Crystal	Space group	measured	Method	Formation energy from the elements [eV atom⁻¹]
ordered Hf0.25Ti0.75FeSb	Pm, #6	-	r²SCAN	-0.27
barium monoferrite (BaFe2S4)	-	-	r²SCAN	-1.16
Sn3H12GaN	R3m, #160	-	vdW-DF2	0.26
half-Heusler MnCoSb	F-43m, #216	-	r²SCAN	-0.14
CaIn2SiO6	Cc, #9	-	GGA-PBEsol	-2.26
Sr2BeSb2	Cmc21, #36	-	rMS-RPBEl	-0.70
CaHfV2O8	I-4, #82	-	r²SCAN	-3.06
NiAs-type FeSb	P63/mmc, #194	formation enthalpy -10 kJ/mol	r²SCAN	0.09
Cs2NaScH6	Fm-3m, #225	-	r²SCAN	-0.38
CsRbPuO3	C2/c, #15	-	r²SCAN	-2.38
MgMn2Ga2O8	Imm2, #44	-	r2SCAN+U	-2.12
C12H8F2OS	P-1	-	r2SCAN+rVV10	-0.19
Yb3CoSn6	Cmcm, #63	-	r²SCAN	-0.49
PdTe2	Cmc21, #36	PdTe2 (P-3m1): formation enthalpy -75.75 kJ/mol, or -0.2617 eV/atom (298.15 K, solution calorimetry)	r2SCAN+rVV10	-0.32
TaCoB2	Pnma, #62	-	GGA-PBEsol	-0.71
ZnCr2O4	Fd-3m, #227	formation enthalpy -1550 kJ/mol, or -2.29 eV/atom (298 K, thermochemical tables)	vdW-DF3-opt2	-2.04